Measured properties

[lab-measured] AgAlSe2 (I-42d, 16 atoms per cell, experiment): volume of the conventional unit cell = 379.2 Å³, or 23.70 Å³ per atom
[lab-measured] FeGe2 (I4/mcm, Z = 4, 4.2 K, neutron powder diffraction): volume of the conventional unit cell = 171.2 Å³, or 14.27 Å³ per atom
[lab-measured] AlP (F-43m, 8 atoms per cell, 300 K): volume of the conventional unit cell = 163.7 Å³, or 20.46 Å³ per atom
[lab-measured] Li (Fm-3m, 4 atoms per cell, diffraction): volume of the conventional unit cell = 85.42 Å³, or 21.35 Å³ per atom
[lab-measured] Li7MnN4 (P-43n, 96 atoms per cell, 293 K, diffraction): volume of the conventional unit cell = 873.8 Å³, or 9.10 Å³ per atom
[lab-measured] Mn2NiO4 (Fd-3m, Z = 8, diffraction): volume of the conventional unit cell = 603.4 Å³, or 10.77 Å³ per atom
[lab-measured] NaTl (NaTl type, Fd-3m, Z = 8, 300 K, average of four tabulated values): volume of the conventional unit cell = 416.3 Å³, or 26.02 Å³ per atom
[lab-measured] Ag3Te2Au (I4132, 48 atoms per cell, diffraction): volume of the conventional unit cell = 1118 Å³, or 23.30 Å³ per atom
[lab-measured] NpSO (P4/nmm, Z = 2, 100 K, diffraction): volume of the conventional unit cell = 96.46 Å³, or 16.08 Å³ per atom
[lab-measured] ZrCo2 (MgCu2 type (C15), Fd-3m, 24 atoms per cell): volume of the conventional unit cell = 335.9 Å³, or 13.99 Å³ per atom
[lab-measured] Ba5Pb3 (Cr5B3 type, I4/mcm, 32 atoms per cell): volume of the conventional unit cell = 1376 Å³, or 42.99 Å³ per atom
[lab-measured] H6C4O3 (P21/c, Z = 4, 110 K, diffraction): volume of the conventional unit cell = 453.6 Å³, or 8.72 Å³ per atom